Within PBEsol, AgF2H (P63/mmc) is found to have a wavenumber of the lowest-lying optical phonon at the Brillouin zone centre (negative if imaginary) of 24.17 cm^-1, a mean clamped-ion dielectric constant of 2.481, a directionally averaged long-wavelength refractive index of 1.575 and a refractive index difference ne − no of 0.019.
RbAuSeTe₂ (C2/c, #15) was studied in r2SCAN, where its wavenumber of the lowest-lying optical phonon at the Brillouin zone centre (negative if imaginary) equals 12.08 cm^-1.
KAgO₂ (Pmmm, #47) was studied in N12, where its wavenumber of the lowest-lying optical phonon at the Brillouin zone centre (negative if imaginary) equals 100.5 cm^-1.
zinc-blende ZnTe (+1.5% shear strain between [001] and [110]) was studied in r2SCAN+D3(BJ)-ATM, where its wavenumber of the lowest-lying optical phonon at the Brillouin zone centre (negative if imaginary) equals 179.2 cm^-1, its mean clamped-ion dielectric constant equals 7.835 and its directionally averaged long-wavelength refractive index equals 2.799. Experiment gives unstrained ZnTe (F-43m) an electronic permittivity of 7.28. Experiment gives unstrained ZnTe (zincblende, F-43m) a refractive index of 3.06 (single crystal, at 589 nm, 298 K).